First-principles data

crystal	space group	case	functional	remark	result	observed
KFeMo2O8	C2/c	-	r²SCAN+U	-	K phonon band center 117 1/cm; Fe phonon band center 243 1/cm; Mo phonon band center 299 1/cm; O phonon band center 425 1/cm	-
SrMgSbI	R-3m	-	r²SCAN+rVV10 shifted to the HSE06 gap	-	computed optical absorption onset relative to Eg 0.92 eV; threshold energy for direct absorption of 10 per micrometer 3.14 eV; optical absorption coefficient for vertical transitions at a wavelength of 589 nm 0.00 per μm; ideal solar conversion efficiency of a 0.5 micron thick PV cell without phonon-assisted absorption 4.2 %	-
MnRh12Pt3	P4/mmm	-	r2SCAN	-	3d-projected electron count per Mn site in the occupied bands 5.5; barycentre of the filled part of the Mn 3d band referenced to the Fermi energy -2.92 eV; 4d-projected electron count per Rh site in the occupied bands 8.2; barycentre of the filled part of the Rh 4d band referenced to the Fermi energy -2.94 eV; 5d-projected electron count per Pt site in the occupied bands 8.8; barycentre of the filled part of the Pt 5d band referenced to the Fermi energy -4.08 eV	-
Ga-1212 (Sr2YCu2GaO7)	-	-	r2SCAN	-	B0 126 GPa	-
Tl2Zr2SnSe6	C2/m	-	r²SCAN+rVV10	-	n-type DOS effective mass 3.4 m_0; effective density of states in the conduction band at room temperature 1.6e+20 cm^-3; energy of the next conduction band above the lowest one 0.00 eV; effective hole mass 0.54 m_0; hole density-of-states effective mass 0.95 m_0; effective density of states in the valence band at room temperature 2.3e+19 cm^-3	-
YRh3B2	P6/mmm	-	PBEsol	-	electrical resistivity at 300 K 27.0 μΩ-cm	-
CaCu2S2	I41/amd	-	r2SCAN	-	effective mass of holes in the a–b plane 0.65 m_0; mh* along c 4.2 m_0	-
Fm-3m nickel oxide (100) grown on P42/ncm gold(I) bromide (001)	-	-	r²SCAN+rVV10 with HSE06 band edges	-	valence band step from the substrate to the film -0.0997 eV; conduction band step from the substrate to the film 2.02 eV	-
YCo3GeB	P6/mmm	-	r2SCAN	metallic, and in good metals electrons carry most of the heat	K/G 1.66; longitudinal wave velocity 6.48 km s⁻¹; shear wave velocity 3.74 km s⁻¹; average sound velocity 4.16 km s⁻¹; ΘD 534 K; minimum lattice thermal conductivity κ_min 1.4 W/m·K	-
RbPuGeS4	P-1	-	r²SCAN+rVV10	-	E above hull 0.0 meV per atom; cohesive energy 4.36 eV per atom; crystal density 4.75 g/cc; ΔHf (incl. SOC) -1.359 eV per atom	-
(011) Na2Ni(SO4)2·4H2O surface	P21/c	half a layer of O termination above half a layer of O, half a layer of O and Na, from the bulk band edges	r²SCAN+U	-	E_vac − E_VBM 7.66 eV	-
GeAsTe3	P-31m	-	HSE06+SOC	-	electrical conductivity per relaxation time σ/τ of the undoped material at room temperature 8.6e-05 ×10¹⁸ per Ω m s; electrical conductivity per relaxation time σ/τ of the undoped material at 600 K 0.037 ×10¹⁸ per Ω m s; electrical conductivity per relaxation time σ/τ of the undoped material at 900 K 0.35 ×10¹⁸ per Ω m s	-
La2PtAl6	P-3m1	-	r2SCAN	-	unscreened free-electron (Drude) plasma energy 3.68 eV; lowest principal unscreened plasma frequency 3.14 eV; lowest plasmon energy 14.00 eV; −ε1/ε2 at 633 nm 0.14; fraction of incident sunlight absorbed by an opaque specimen 39 %; VLT (10 nm film) 21 %	-
Zr3GaO	Cmcm	-	r²SCAN, from the optical spectrum	-	free-carrier plasma frequency ωp 3.39 eV	-
Zr6CoCu	I4/mmm	-	r2SCAN	-	formation enthalpy -0.10 eV per atom	-
Ca3V2O8	C2/m	n-type carriers	r²SCAN+SOC	-	Seebeck coefficient at room temperature and a carrier concentration of 1e+18 cm⁻³ -665 μV K⁻¹; Seebeck coefficient at room temperature and a carrier concentration of 1e+19 cm⁻³ -467 μV K⁻¹; Seebeck coefficient at room temperature and a carrier concentration of 1e+20 cm⁻³ -274 μV K⁻¹; Seebeck coefficient at room temperature and a carrier concentration of 1e+21 cm⁻³ -112 μV K⁻¹	-
Y4SnTe3	Cmmm	-	r²SCAN+rVV10	-	unscreened free-electron (Drude) plasma energy 4.18 eV; lowest principal unscreened plasma frequency 4.08 eV; lowest plasmon energy 15.57 eV; fraction of incident sunlight absorbed by an opaque specimen 59 %; VLT (10 nm film) 46 %; bandwidth of hyperbolic dispersion 0.00 eV	-
diamond cubic Si	Fd-3m	Al on Si's site next to P on Si's site	HSE06	-	complex binding energy (isolated defects minus complex) for Al_Si^{-} + P_Si^{+} → (Al_Si–P_Si)^{0} 0.88 eV	-
Hg4Br	C2/m	-	r²SCAN+rVV10	-	5d-projected electron count per Hg site in the occupied bands 10; barycentre of the filled part of the Hg 5d band referenced to the Fermi energy -6.99 eV; 4p-projected electron count per Br site in the occupied bands 5.7; barycentre of the filled part of the Br 4p band referenced to the Fermi energy -3.15 eV	-
AgRhO2	P63/mmc	on the lattice of AuRhO2	PBEsol+U	-	computed Eg 0.44 eV	unstrained AgRhO2 (R-3m): band gap = 1.7 eV (powder, diffuse reflectance)
RbNpTeSe	R3m	-	r²SCAN+rVV10 shifted to the HSE06 gap	-	n(E ⊥ c) at 589 nm 3.03; refractive index n in the crystallographic c direction at λ = 589 nm 2.44	-
MgAl2TeO6	C2/c	-	r2SCAN	-	Fröhlich polaron constant α of conduction electrons 3.15; electron polaron binding energy Ep 239 meV; m*_pol (electron) 2.8 m_0; hole polaron coupling constant (Froehlich alpha) 4.66; polaron binding energy for holes 361 meV; averaged LO-phonon energy ELO 73 meV	-
ZnC4N6	Pnma	C 1s core electrons	HSE06	-	core-level binding energy referenced to the VBM 284.70 eV	-
spinel CoCr2O4	Fd-3m	-	r²SCAN+U	-	magnetic moment per atom 0.43 μ_B/atom	saturation moment per atom = 0.0257 μB (spinel, 0 K)
Ta3SiN4	Pm-3m	-	r2SCAN	-	computed energy gap including spin-orbit interaction 0.00 eV	-
(10-10) Y3Sc3NiTe2 surface	P-62m	Y termination above Te	r2SCAN	-	vacuum work function 3.04 eV	-
TaNbAs4	P2/m	1 + 1 superlattice	MACE-MPA-0 (machine-learned potential)	-	volume 18.1 Å^3/atom	-
(021) La2Rh2Sn surface	C2/c	-	r2SCAN	-	surface energy 0.99 J m-2	-
ordered Hg0.2Cd0.6Zn0.2Te	R3m	-	SOGGA	doubtful: the gap is so narrow that the bands may be inverted	conduction-band effective mass 0.03 m_0	-
Y2FeGe4	Amm2	-	r2SCAN	-	B0 82 GPa	-
(001) NbNiB2 surface	Pnma	B termination above Nb	r2SCAN	-	out-of-plane displacement of outer boron atoms (positive away from the slab centre) -0.06 Å	-
YPtSn3	I4mm	-	r2SCAN	-	computed energy gap including spin-orbit interaction 0.00 eV	-